DFT results

Zr<sub>5</sub>CN<sub>4</sub> (010) surface in Immm, 9.1 Å film | GAM | workfunction 2.4 eV
MgHgSeS in R3m, interstitial N (N<sub>i</sub>) | r2SCAN+rVV10, against HSE06's band edges | donor transition level below the conduction band minimum 1.09 eV | acceptor level above the VBM 1.08 eV | energy separation between the deepest defect level and the nearest band edge 0.16 eV
MgBeHfO<sub>4</sub> in Pnma | a hybrid's calculation of manganese's light (HSE06 ΔSCF on r2SCAN+U's structure, scaled to measurement) | Mn²⁺ emission energy 1.86 eV
Lu<sub>2</sub>ZnIn in I4/mmm | BEEF-vdW | V/N 24 A^3/atom
C<sub>9</sub>H<sub>16</sub>B<sub>10</sub>N<sub>2</sub> in P-1 | r2SCAN+rVV10 shifted to the HSE06 gap | photon energy hν at the 1 per micron onset of direct absorption 4.82 eV | theoretical offset of the absorption onset above the band gap 0.05 eV | photon energy hν at the 10 per micron onset of direct absorption 4.87 eV | optical absorption coefficient for vertical transitions at a wavelength of 589 nm 0.00 per μm | maximum theoretical PV efficiency for a 0.5-micrometer-thick absorber (direct absorption only) 0.0 %
C<sub>6</sub>H<sub>14</sub>N<sub>2</sub> in P2<sub>1</sub>/c | r2SCAN+D3(BJ) | V/N 8 A^3/atom [experimental value: volume = 8.18 Å³/atom (220 K, diffraction)]
BaLa2O4 in Fd-3m, Zr on La's site, in the growth that favours it most | r2SCAN with HSE06 band edges (remark: further charges may be stable) | defect formation energy at mid-gap -0.38 eV
Fm-3m Rb2S(111) on R-3m Ge4As2Te7(0001) | r2SCAN+rVV10 | work of separation (WoS) 0.22 J/m2 | closest atomic contact across the interface 3.56 Å | interface dipole potential step ΔV -1.35 eV